Computed values

- monoclinic Mn3Al4Si2 (C2): DFT-r2SCAN formation energy -0.21 eV per atom
- orthorhombic Sr2Pt5Ge3 (Ibam): DFT-r2SCAN formation energy -0.82 eV per atom
- monoclinic LiFeSe2 (Cm): r²SCAN+rVV10 formation energy -0.73 eV per atom
- tetragonal TaNbRu3Co3 (P-4m2): r²SCAN+rVV10 (remark: doubtful: it includes the strain energy of another functional's geometry) formation energy -0.07 eV per atom
- GeSn (Sn fraction 0.889) (Fd-3m), random substitutional alloy: DFT-r2SCAN formation energy 0.02 eV per atom
- monoclinic TiTa3Nb3 (P21/m): DFT-r2SCAN formation energy 0.02 eV per atom
- ScFe2GaC (Cmcm): DFT-r2SCAN formation energy -0.24 eV per atom
- B2 TmCd: OFR2 formation energy -0.33 eV per atom
- monoclinic LaRh2Bi2 (P21/m): DFT-r2SCAN formation energy -0.60 eV per atom
- monoclinic Th(CO3)2 (C2/c): DFT-r2SCAN formation energy -2.38 eV per atom
- orthorhombic Ca4InO (Cmcm): rev-vdW-DF2 formation energy -1.22 eV per atom
- BaIrPdGe2 (I-4m2): DFT-r2SCAN formation energy -0.66 eV per atom
- Fe5Pt2 (C2/m): DFT-PBEsol formation energy -0.05 eV per atom
- monoclinic CuMn(CO3)2 (P21/c): r²SCAN+U formation energy -1.55 eV per atom
- trigonal titanium(II) chloride (TiCl2) (P31m), NSP calculation: HSE06+D3 formation energy -1.71 eV per atom; vs experiment: TiCl2 (P-3m1): formation enthalpy = -515.5 kJ/mol (298.15 K)
- orthorhombic ZnTiMoO6 (Pbcn): DFT-HSE06 formation energy -2.26 eV per atom
- orthorhombic Pd4InSi (Pnma): DFT-r2SCAN formation energy -0.62 eV per atom
- monoclinic Fe2PdO5 (C2/c): r²SCAN+U formation energy -1.26 eV per atom
- PtAs2 (Pa-3): DFT-PBE formation energy -0.52 eV per atom; vs experiment: formation enthalpy = -0.607 eV per atom (at 298 K, from decomposition pressures by torsion effusion)
- rhombohedral CuZn6Be6SnS14 (R3): r²SCANh formation energy -0.95 eV per atom
- orthorhombic AgCuIn2Bi2 (F222): DFT-HSE06 (remark: doubtful: it relaxed to a cell whose proportions differ from the given one's by over 8%) formation energy 0.06 eV per atom
- monoclinic Sr12O11 (P2/m): DFT-r2SCAN formation energy -2.77 eV per atom
- monoclinic Sr4IrBi (C2/c): DFT-r2SCAN formation energy -0.54 eV per atom
- C8H16N2O2 (P21/c): r²SCAN+rVV10 formation energy -0.29 eV per atom